HSE run on pyrargyrite (silver thioantimonite) finished: calculated band gap = 1.65 eV [lab value: optical gap = 1.93 eV (pyrargyrite, single crystal, 300 K, synthetic crystal, absorption edge)]
HSE06+D3 run on HgSnS₃ in P2₁/m finished: calculated band gap = 1.34 eV
r²SCAN run on BaMgTaN₃ in Cmcm (remark: elastically unstable) finished: density = 7.26 g/cm³
HSE run on SrCa₅O₆ in C2/m, interstitial H atom (Hᵢ) finished: transition level above valence band (+1/-1) = 3.64 eV, transition level below conduction band (+1/-1) = 1.55 eV
r²SCAN+U run on MoO(SO4) in P-1 finished: distance to the next valence band of its spin = 0.09 eV
r²SCAN run on TiWB4 in Immm finished: colour CIELAB (L*) = 86, colour CIELAB (a*) = -1, colour CIELAB (b*) = 7, colour CIELAB (C*) = 7
r²SCAN run on La8Ir4Pt in C2/m finished: resistivity times mean free path along worst axis = 30.4 ×10⁻¹⁶ Ω m², spin polarisation of current = 16 %
r²SCAN run on HfZr₂Ni₃PdAs₄ in Pm finished: field gradient Vzz (Hf) = 14.4 ×10²¹ V/m², field gradient's asymmetry (Hf) = 0.88, quadrupole coupling size (Hf) = 1176 MHz, highest NQR line (Hf) = 231 MHz
r²SCAN with spin–orbit coupling run on Sr₂Ca₂P₂O in I4/mmm finished: undoped conductivity over relaxation time (900 K) = 0.00083 ×10¹⁸ per Ω m s
r²SCAN run on Ba₃V₂O₃S₄ in P6₃ finished: thermal pressure at 300 K (a) = 2.2 MPa/K, thermal pressure at 300 K (b) = 2.2 MPa/K, thermal pressure at 300 K (c) = 2.0 MPa/K
r²SCAN run on (100) ZrGe₂O₆ surface in C2/c, top layer O, then Ge, O and O, from the bulk band edges finished: surface ionization energy = 8.59 eV
r²SCAN run on YU₃P₄ in Cmmm finished: states at Fermi level with spin-orbit coupling = 0.79 per eV per atom
r²SCAN run on LaScGeO₅ in C2/c finished: formation energy = -3.13 eV/atom
r²SCAN run on La₂RhGe₂ in C2/m finished: plasma frequency = 2.58 eV, rms Fermi velocity = 3.10 ×10⁵ m/s, resistivity times mean free path = 25.3 ×10⁻¹⁶ Ω m², lowest plasma frequency = 1.79 eV, highest plasma frequency = 3.06 eV, resistivity times mean free path along best axis = 20.3 ×10⁻¹⁶ Ω m²
r²SCAN run on Ru₂Si/silicon(110) Schottky junction, with segregated Ge finished: interface energy = -0.15 J/m²
r²SCAN+U run on nickel orthotitanate in Fd-3m (remark: without LO-TO splitting) finished: highest zone-center phonon = 766 cm-1
r²SCAN+rVV10 run on Cs2SeCl6 in Fm-3m finished: energy above hull = 0.0 meV/atom, cohesive energy = 2.80 eV/atom, density = 3.48 g/cm³
r²SCAN run on (010) indium tungstate surface in Pbcn finished: surface energy = 0.66 J/m2
r²SCAN with spin–orbit coupling run on BaSrZn₂F₈ in I-4, electron carriers finished: highest power factor over relaxation time (300 K) = 3.1 ×10¹⁰ W/(m K² s), highest power factor over relaxation time (600 K) = 8.6 ×10¹⁰ W/(m K² s), highest power factor over relaxation time (900 K) = 16 ×10¹⁰ W/(m K² s)
r²SCAN run on TiNb₂In in P4/mmm finished: mean Bader basin volume (Ti) = 12.1 Å³, mean Bader basin volume (Nb) = 19.3 Å³, mean Bader basin volume (In) = 22.6 Å³
r²SCAN run on LuSc₂P₃ in P-3m1 finished: shear modulus = 70 GPa, Young's modulus = 170 GPa
r²SCAN run on CaZn2N2 in P-3m1, (01-11) surface, ending in N over CaZn2 finished: surface energy = 1.18 J/m2
r²SCAN run on Gd2VO4(AsO4) in I-4m2 finished: highest phonon frequency = 944 cm-1, highest longitudinal phonon frequency at gamma = 936 cm-1, mean phonon frequency = 380 cm-1, Debye temperature of the mean phonon frequency = 730 K, widest phonon gap = 262 cm-1, zero point energy = 70.7 meV/atom
GGA-PBEsol run on spinel nickel germanate, -3% [110] uniaxial strain finished: largest spin moment on one atom = 1.542 μB, energy relative to the unstrained cell = 6.011 meV/atom, uniaxial stress, positive in tension = -6.324 GPa [lab value: unstrained Ni2GeO4 (spinel, Fd-3m): ordered moment = 2.2 μB (for Ni, neutron diffraction)]
HSE run on B₁₇C₅ in C2 finished: calculated least direct gap = 4.07 eV
r²SCAN run on LaYCo₂Ge₄ in Amm2 finished: plasma frequency = 2.56 eV, rms Fermi velocity = 3.39 ×10⁵ m/s, resistivity times mean free path = 28.8 ×10⁻¹⁶ Ω m², lowest plasma frequency = 1.70 eV, highest plasma frequency = 3.28 eV, resistivity times mean free path along best axis = 20.0 ×10⁻¹⁶ Ω m²
r²SCAN run on Ag₈Te in I4/mmm finished: plasma frequency = 4.68 eV, rms Fermi velocity = 7.58 ×10⁵ m/s, resistivity times mean free path = 17.9 ×10⁻¹⁶ Ω m², lowest plasma frequency = 4.56 eV, highest plasma frequency = 4.74 eV, resistivity times mean free path along best axis = 17.8 ×10⁻¹⁶ Ω m²
HSE run on monoclinic lanthanum vanadate, temperature: 600 finished: lattice thermal conductivity in its best direction at 600 K by the Boltzmann equation in HSE06 = 1.49 W/(m K), mean lattice thermal conductivity with one isotope of each element at 600 K by the Boltzmann equation in HSE06 = 1.35 W/(m K), share of the heat-carrying phonons' scattering that is by four-phonon collisions at 600 K by the Boltzmann equation in HSE06 = 17.2 %, free path beyond which half of the heat is carried at 600 K by the Boltzmann equation in HSE06 = 2.8 nm, lattice thermal conductivity along a at 600 K by the Boltzmann equation in HSE06 = 1.22 W/(m K), lattice thermal conductivity along b at 600 K by the Boltzmann equation in HSE06 = 1.33 W/(m K)
r²SCAN run on TiNiPtGa in F-43m finished: interband ε2 (3 eV) = 20, interband ε2 (5 eV) = 9.9
r²SCAN run on copper disulfide in Pnnm finished: highest mode slope = 3.0 cm-1/GPa, highest mode Gruneisen parameter = 0.50, least Gruneisen parameter of modes from 50 cm-1 = 0.4, bulk modulus = 85 GPa [lab value: CuS2 (Pa-3): bulk modulus = 98.8 GPa (powder, X-ray diffraction to 7 GPa)]
r²SCAN+rVV10 run on P42/n Ag4SiO4(111) on R-3m CaCN2(01-12) finished: work of separation = 0.888 J/m², shortest distance across = 2.10 Å, interface dipole = 0.650 eV
GGA-PBEsol run on (100) UPTe surface in I4/mmm, thickness t = 6.0 Å finished: work function = 4.30 eV